First-principles data

Within r²SCAN+rVV10, C12H12Cl2N4O4Pd in Cc is found to have an electron effective mass of 3.40 mₑ.
Holes in Sr(PF6)F in P-1 was studied in HSE06+SOC, where its largest ratio of power factor to scattering time at 300 K equals 13 ×10¹⁰ W/(m K² s), its largest ratio of power factor to scattering time at 600 K equals 13 ×10¹⁰ W/(m K² s) and its largest ratio of power factor to scattering time at 900 K equals 14 ×10¹⁰ W/(m K² s).
Within r²SCAN, a (201) slab of calcium pyroarsenate in P41212 is found to have an E_surf of 0.82 J/m^2.
CrO(SeO4) in P-1 (at 300 K) was studied in r²SCAN, where its single-grain lattice thermal conductivity κ_l (a axis, 100 nm grain) equals 3.4 W/mK, its intragrain lattice thermal conductivity along b for a grain size of 100 nm equals 3.3 W/mK and its intragrain lattice thermal conductivity along c for a grain size of 100 nm equals 4.8 W/mK.
Sn(In) (next to 4 As) in In5AlP4As2 in P-4m2 (sublattice concentration 1/20) was studied in PET-MAD-S 1.6 (machine-learned potential), where its substitution energy equals 0.54 eV.
Within r²SCAN+U, LiNiAl2O4 in C2/m is found to have a mass density of 4.27 g/cm^3 and a decomposition energy ΔE_d (compound minus competing phases) of 122 meV/atom.
HfSe in I41md (on the lattice of HfS) was studied in r²SCAN (remark: without LO-TO splitting), where its highest Γ-point phonon frequency equals 274 cm⁻¹.
CrV2C in Cmcm was studied in r²SCAN, where its cell volume per atom equals 10.3 Å3/atom.
Within r²SCAN+rVV10, Ba2YS3 in C2/m (at T = 300 K) is found to have a phonon frequency below which 50% of the heat is carried of 50 cm⁻¹ and a phonon frequency below which 90% of the heat is carried of 84 cm⁻¹.
Tl3Pb2NbS6 in C2/m was studied in HSE, where its calculated smallest direct gap equals 1.16 eV, its calculated E_g^SOC equals 1.08 eV and its calculated smallest same-k valence-to-conduction gap with SOC equals 1.12 eV.
PbCrIO6 in P312 was studied in r²SCAN, where its principal component of the electric field gradient at the lead site equals -12.9 ×10²¹ V/m², its electric field gradient asymmetry η at the lead nucleus equals 0.01, its principal component of the electric field gradient at the chromium site equals 1.41 ×10²¹ V/m², its electric field gradient asymmetry η at the chromium nucleus equals 0.03, its absolute value of eQV_zz/h at the chromium nucleus equals 5.10 MHz and its highest ν_NQR(Cr) equals 2.55 MHz.
Within r²SCAN, TaNb7 in I4/mmm is found to have a total DOS at the Fermi energy calculated with SOC of 1.41 per eV per atom and a spin-orbit-corrected cohesive energy E_coh of 6.50 eV atom⁻¹.
BaIn2Bi in Cmcm was studied in r²SCAN+rVV10, where its K_0 equals 32 GPa.
Bi2GeSe4 in R3m (at T = 300 K) was studied in r²SCAN+rVV10, where its median group velocity of heat-carrying phonons along the direction of highest thermal conductivity equals 1.1 km/s and its τ_median of heat carriers along the axis of largest κ equals 8.1 ps.
Sr2In3Bi2 in C2/m was studied in r²SCAN+rVV10, where its unscreened free-carrier plasma energy ħω_p equals 3.86 eV, its lowest of the three principal unscreened plasma energies equals 2.32 eV, its ħω of the lowest plasmon equals 11.04 eV, its plasmonic quality factor −ε_1/ε_2 at 633 nm equals 0.15, its percentage of solar radiation absorbed by an opaque slab equals 42 % and its daylight transmission at 10 nm thickness equals 26 %.
Within GGA-PBEsol, M'-type lutetium tantalate is found to have an enthalpy of formation of -3.29 eV atom⁻¹.
NaMnS2 in Pmn21 was studied in HSE, where its calculated smallest direct gap equals 1.29 eV.
Va(P) in Zn4(P2S6)3 in C2/m (4i position, fractional coordinates 0.02, 0, 0.85) was studied in r²SCAN+rVV10 with HSE06 band edges, where its (+1/0) donor level above the valence band equals 1.40 eV, its donor ionization energy (+1/0) equals 1.36 eV, its acceptor ionization energy (0/-1) equals 1.69 eV and its (0/-1) acceptor level below the conduction band equals 1.08 eV.
F(Te) in Ba2OTe in P4/nmm was studied in HSE, where its (+1/0) donor level above the valence band equals 2.56 eV and its donor ionization energy (+1/0) equals 0.05 eV.
Within r²SCAN, YMg4Ag2 in Cmmm is found to have a reflectivity at 450 nm of 69 %, a reflectivity at 550 nm of 69 %, a reflectivity at 633 nm of 68 % and a reflectivity at 650 nm of 69 %.
Sc2RuPt in P4/mmm was studied in AM05, where its DOS near E_F (about ±0.2 eV) equals 0.255 states/eV per atom.
Within r²SCAN+rVV10, LaSb3Se6 in P21/m is found to have an average QTAIM atomic volume of La of 21.3 Å^3, an average QTAIM atomic volume of Sb of 24.5 Å^3 and an average QTAIM atomic volume of Se of 32.1 Å^3.
cubic CdSe(110) deposited on monoclinic Al2O3(100) was studied in r²SCAN+rVV10, where its W_sep equals 0.229 J/m^2, its minimum distance across the interface d_min equals 3.05 Å and its interfacial dipole energy equals 0.000136 eV.
As measured, Sb2Se3 (Pnma) has a band gap of 1.29 eV (orthorhombic, (Sb4Se6)n ribbons along c, single crystal, 300 K, optical absorption). Within G0W0 from r²SCAN, antimonselite (antimony triselenide) (structure relaxed with r2SCAN+rVV10) is found to have a calculated bandgap of 1.46 eV.
Within r²SCAN, a (11-20) slab of Y3CuSiS7 in P63 (top layer Y (out of YS), then Y, S (out of YS) and S) is found to have an occupied surface-state energy referenced to the valence band top of 0.15 eV, an offset of the empty surface band minimum below the bulk CBM of 0.49 eV and a mean tensile surface stress (τ_11 + τ_22)/2 of 0.1 N/m.
Within r²SCAN, Fe2Rh2Pt5 in Fmmm is found to have a magnitude of m_s(Fe) with SOC of 3.45 Bohr magnetons, a magnitude of m_s(Rh) with SOC of 0.55 Bohr magnetons, a magnitude of m_s(Pt) with SOC of 0.31 Bohr magnetons and a total spin magnetic moment with spin-orbit coupling of 9.23 μB per formula unit.
Y3Ru2Cu in P4/mmm was studied in r²SCAN, where its mean Bader effective charge Q_B of Y equals 1.50 e, its mean Bader effective charge Q_B of Ru equals -1.67 e and its mean Bader effective charge Q_B of Cu equals -1.16 e.
Y2In2Ga in C2/m was studied in r²SCAN, where its principal component of the electric field gradient at the gallium site equals 3.64 ×10²¹ V/m², its electric field gradient asymmetry η at the gallium nucleus equals 0.25, its absolute value of eQV_zz/h at the gallium nucleus equals 15.1 MHz and its highest ν_NQR(Ga) equals 7.61 MHz.
Within HSE, Cu3TaTeSe3 in R3m is found to have a calculated bandgap of 2.18 eV.
BaSrZn2Sn2 in P-3m1 was studied in r²SCAN, where its cell volume per atom equals 29.9 Å3/atom.
GeAsS in Pnna (at T = 300 K) was studied in r²SCAN+rVV10, where its phonon frequency at 50% of cumulative κ_lat (grain size 100 nm) equals 49 cm⁻¹ and its phonon frequency at 90% of cumulative κ_lat (grain size 100 nm) equals 127 cm⁻¹.
Within r²SCAN, Ca2MgSe3 in Immm is found to have a Pugh's ductility index (B/G) of 1.51, a longitudinal speed of sound of 5.18 km/s, a transverse acoustic velocity of 3.07 km/s, an average sound velocity of 3.40 km/s, a Debye temperature (Θ_D) of 350 K and a minimum lattice contribution to the thermal conductivity of 0.75 W/mK.